Computed values

r2SCAN meta-GGA predicts that cubic RbAu₂ in Fd3̄m, no. 227 has a fraction of incident solar radiation absorbed by a flat surface of 40 %, a plasmonic figure of merit −ε′/ε″ at 633 nm of 0.69, a reflectance at 633 nm of 55 %, a visible light transmittance of a film 10 nm thick of 56 %, a reflectivity difference ΔR between polarisations at λ = 633 nm of 0 points and a plasma frequency anisotropy ω_p,mid/ω_p,max along the principal axes of 1.

r2SCAN meta-GGA gives rhombohedral RhSn₄ in R3̄m, no. 166 a theoretical density of 7.89 g/cm^3, a crystal binding energy relative to isolated atoms of 3.89 eV/atom and an electronic density of states at the Fermi level N(E_F) of 0.36 per eV per atom.

a constant relaxation time in r2SCAN with spin-orbit coupling gives tetragonal Li₃AlP₂ in P4̄m2, no. 115 (temperature: 600, doping: 20) a Seebeck coefficient at 600 K and an electron concentration of 10²⁰ cm⁻³ in the constant relaxation time approximation of -248 μV K⁻¹ and a Seebeck coefficient at 600 K and a hole concentration of 10²⁰ cm⁻³ in the constant relaxation time approximation of 332 μV K⁻¹.

the learned potential PET-MAD, at its own relaxed structure and not DFT's gives trigonal PaOs₂P₂ in P3̄m1, no. 164 a volume V after geometry optimisation with a machine-learned force field of 17.29 A^3/atom, an E_f (MLIP energies, MLIP-relaxed geometries) of -0.767 eV/atom and a formation energy with respect to competing phases, with relaxations and energies from the same ML interatomic potential of 118 meV per atom.

r2SCAN+rVV10 predicts that orthorhombic LiSbBr₄ in Pnna, no. 52 has a calculated electronic band gap of 2.8 eV.

HSE06 hybrid DFT gives half-Heusler ScPtSb in F-43m a calculated smallest valence-to-conduction band separation at the same k-point of 1.37 eV and a theoretical density of 9.45 g/cm^3.

DFT (PBEsol) predicts that rhombohedral CoNi in R3̄m, no. 166 has a mean density of states in a window of roughly ±0.4 eV centred on E_F of 1.155 states/eV per atom, a spin polarisation in the vicinity of the Fermi level of -68.27 % and a largest local magnetic moment (spin contribution) of 1.706 Bohr magnetons. In the lab, CoNi (Fm-3m) shows an ordered moment of 1.8 μB (for Co, neutron diffraction).

GFN1-xTB (tight binding) gives fcc Rh (P = 15 GPa) a volume per atom of 13 A^3/atom. Experimentally, Rh (Fm-3m) at ambient pressure has a volume of 13.75 Å³/atom (diffraction).

r2SCAN meta-GGA gives VO in Cmcm a theoretical density of 5.65 g/cm^3 and a crystal binding energy relative to isolated atoms of 5.96 eV/atom. As measured, VO (Fm-3m) has a density of 5.55 g/cm³ (298 K). As measured, VO (cubic, Fm-3m) has a cohesive energy of 6.1555 eV per atom (0 K).

Boltzmann equation in PET-MAD, on a structure that the potential relaxed and DFT didn't predicts that tetragonal Zn₂SnGeN₄ in I4̄, no. 82 (temperature: 300) has a MLIP-BTE ⟨κ_lat⟩ at 300 K of 44.06 W/(m·K), a lattice thermal conductivity along the most conductive direction at 300 K from the Boltzmann transport equation with a machine-learned potential of 45.17 W/(m·K), a LTC in the most thermally resistive direction at 300 K from the phonon Boltzmann equation with MLIP force constants of 43.5 W/(m·K), a ratio of largest to smallest principal lattice thermal conductivity at 300 K from the phonon Boltzmann equation with a machine-learnt potential of 1.04, an average isotopically pure lattice thermal conductivity at 300 K (BTE, machine-learning potential) of 47.89 W/(m·K) and a MLIP-BTE average phonon linewidth normalized by frequency at 300 K of 0.7 %.

r2SCAN, with faces that PET-OMat relaxed and DFT didn't gives rhombohedral RbBiCo₂O₆ in R3̄, no. 148 a formation energy ΔE_f of a 5 nm nanocrystal, based on slabs optimized with a machine-learning force field alone of -1.251 eV/atom.

HSE06 hybrid DFT predicts that monoclinic AuAsO₄ in C2/c, no. 15 has a calculated smallest valence-to-conduction band separation at the same k-point of 3.79 eV.

DFT (PBEsol) predicts that orthorhombic TiB in Cmcm, no. 63 has a thermal pressure coefficient at 300 K (PBEsol) of 3.69 MPa/K.

r2SCAN+U gives tetragonal FeMoO(PO₄) in P4₁22, no. 91 a max. AM spin splitting of 0.58 eV, an average AM spin splitting of 0.124 eV and an altermagnetic (AM) stabilisation energy ΔE = min(E_non-AM) − min(E_AM) of 3.5 meV per magnetic atom.

PET-OMat-S (machine-learned potential) predicts that cubic Li₂CuPb in F4̄3m, no. 216 has a bulk modulus K of 45 GPa.

r2SCAN+rVV10 predicts that Cs2In2IBr5 in I4 has a theoretical density of 4.46 g/cm^3, an E_compound − E_competing phases of 26 meV per atom and a crystal binding energy relative to isolated atoms of 2.93 eV/atom.